| crystal | space group | case | method | calculated VBM–CBM gap [eV] | observed |
|---|---|---|---|---|---|
| V₃BaO₈ | P2₁/m | - | HSE06 | 3.05 | - |
| Li2TlI2Br | P-4m2 | - | HSE06 | 3.67 | - |
| Al₂LaBa₃O₈ | P2/c | - | HSE06 | 2.48 | - |
| IrTa | P4/mmm | - | HSE06 | 0.00 | - |
| V₂NiLi₆O₆F₃ | P3̄1m | - | r²SCAN+U | 0.53 | - |
| FeCsO₄ | Pnma | - | HSE06 | 1.75 | - |
| MnNa₂Ge₂Se₆ | I4/mcm | - | RPBE | 1.21 | optical gap = 1.93 eV (an indirect gap, at an unstated temperature, by UV-vis-NIR spectroscopy) |
| TlSrSCl | R3m | - | rVV10 | 2.52 | - |
| HgCd₂STe₂ | Imm2 | - | HISS | 1.20 | - |
| ZnAuPtPd | I4/mmm | - | r2SCAN | 0.00 | - |
| ZnLi₆I₈ | Fm3̄m | - | HSE06 | 3.09 | - |
| PbPuAs₂O₈ | C2/m | - | HSE06 | 3.07 | - |
| W2VS4Se2 | P3m1 | spins alternating (0001) planes | r²SCAN+D3(BJ) | 0.16 | - |
| Zn₃CdSiO₆ | R3m | - | PBEsol | 0.33 | - |
| NiZn7 | Fm-3m | -1.2% biaxial strain in the (111) plane | LDA | 0.00 | - |
| HfCrBiO₆ | P4₂nm | - | HSE06 | 2.46 | - |